Values from experiment

[measured] TlBa2CaCu2O7 (Tl1212, P4/mmm, 13 atoms per cell, oxygen-deficient): cell volume V = 189 Å³
[measured] Xe (fcc, Fm-3m, 4 atoms per cell): cell volume V = 256 Å³
[measured] Tb2Pd2Pb (P4/mbm, 10 atoms per cell, diffraction): cell volume V = 222 Å³
[measured] MgH4C5N2O5 (P21, Z = 2, 293 K, diffraction): cell volume V = 342 Å³
[measured] CrF3 (trigonal, R-3c, hexagonal axes, Z = 6): cell volume V = 284 Å³
[measured] C3H10O2N10 (P-1, 50 atoms per cell, 173 K, diffraction): cell volume V = 451 Å³
[measured] DyFe4P12 (Im-3, 34 atoms per cell, powder XRD): cell volume V = 473 Å³
[measured] ThZn4 (BaAl4 type, I4/mmm, 10 atoms per cell): cell volume V = 189 Å³
[measured] NpAs2 (P4/nmm, Z = 2, diffraction): cell volume V = 126 Å³
[measured] CuSiH2O4 (R-3, hexagonal axes, 144 atoms per cell, diffraction): cell volume V = 1430 Å³
[measured] TlTbS2 (alpha-NaFeO2 type, R-3m, hexagonal axes, 12 atoms per cell): cell volume V = 321 Å³
[measured] MnCO3 (rhodochrosite, R-3c, hexagonal axes, 30 atoms per cell, natural crystal, about 91 mol% MnCO3 with Fe, Mg, Ca): cell volume V = 308 Å³
[measured] Rb2SiS3 (C2/m, 24 atoms per cell, 296 K, diffraction): cell volume V = 708 Å³
[measured] DyNi9In2 (YNi9In2 type, P4/mbm, 24 atoms per cell): cell volume V = 324 Å³
[measured] GaAgO2 (Pna21, 16 atoms per cell, 293 K, diffraction): cell volume V = 217 Å³
[measured] YCuS2 (Pnma, Z = 4, diffraction): cell volume V = 337 Å³